Experimental results

formula	unit cell volume (lab-measured)
Sc2Ni (Ti2Ni type, Fd-3m, 96 atoms per cell)	1780 Å³, or 18.55 Å³ per atom
BaCa2MgSi2O8 (P-3, Z = 1, diffraction)	173.3 Å³, or 12.38 Å³ per atom
Ca(FeAs)2 (I4/mmm, Z = 2, powder X-ray diffraction with Si standard)	177.2 Å³, or 17.72 Å³ per atom
Mg23Th6 (β, fcc, Fm-3m, 116 atoms per cell, precipitate in Mg alloy)	2924 Å³, or 25.21 Å³ per atom